Calculations on the (001) facet of ordered Sc$_2$Te$_{2.5}$Se$_{0.5}$ in C2/m, monoclinic with r2SCAN+rVV10 yield a surface energy γ of 0.5 J/m^2.

With r2SCAN+rVV10 and r2SCAN, we obtain for Ca$_4$Sb$_2$S in I$\bar{4}$2d, tetragonal a largest squared electromechanical coupling factor for thickness-shear vibration of 10.6 %, a maximum e$_{31}$,f of a clamped film of 1.52 C/m² and an energy harvesting figure of merit in the optimum orientation of 6.4 GPa.

Calculations on Ba9In3O2 in P-3m1 with DFT (r2SCAN) yield a n(Ba 5p) per atom summed over filled states of 5.9, a band center ε_5p − E$_F$ of occupied Ba states of -14.29 eV, a n(In 5s) per atom summed over filled states of 1.7, a band center ε_5s − E$_F$ of occupied In states of -4.64 eV, a n(In 5p) per atom summed over filled states of 3.4 and a band center ε_5p − E$_F$ of occupied In states of -0.57 eV.

Calculations on Y$_2$Sc$_2$BiS$_3$ in Cmmm, orthorhombic with hybrid DFT (HSE06) yield a mean atomic volume of 22 A^3/atom.

With r2SCAN+U, we obtain for FeNb$_2$O$_6$ in P4$_2$/mnm, tetragonal an E_above_hull of 24 meV per atom and a D$_{calc}$ of 5.36 g/cm^3.

With r2SCAN+rVV10, we obtain for K6TaAs4 in P63mc a Ta local moment of -0.08 μB.

Calculations on the CaS (100)/SrMg$_2$Sb$_2$ (0001) interface with r2SCAN+rVV10 with HSE06 band edges yield a valence band discontinuity ΔE$_v$ (positive if higher in CaS) of -2.19 eV and a conduction band discontinuity ΔE$_c$ (positive if higher in CaS) of -0.0860 eV.

With DFT (LDA), we obtain for the (10$\bar{1}$1) facet of CuAl$_4$ in R$\bar{3}$m, rhombohedral (film 4.9 angstroms in thickness) (remark: doubtful) a density of states within about 0.2 eV of the Fermi energy of 0.389 states/eV per atom.

With DFT (r2SCAN), we obtain for Sc3AlO in P63/mmc an a of 6.202 Å, a unit cell dimension c of 5.128 Å, a D$_{calc}$ of 3.458 g/cm^3 and a mean nearest-neighbour distance of 2.386 Å.

With DFT (r2SCAN), we obtain for NiC in P4/mbm, tetragonal a net magnetization of 0.0 μ_B/atom.

With r2SCAN and PBEsol+U, we obtain for LaCrS$_3$ in Pnma, orthorhombic a strongest IR peak position of 235 cm-1, an intensity of the strongest infrared line of 557 km/mol, a combined IR intensity of all vibrational modes of 2362 km/mol and a highest LO frequency of the IR-active modes of 374 cm-1.

Calculations on Li$_2$In$_2$SiSe$_6$ in Cc, monoclinic with hybrid DFT (HSE06) yield a calculated E$_g$^dir of 2.44 eV and a calculated SOC-corrected band gap of 2.39 eV. In the lab, Li2In2SiSe6 (Cc) shows a band gap of 2.54 eV (powder) and an optical gap of 2.54 eV (at an unstated temperature).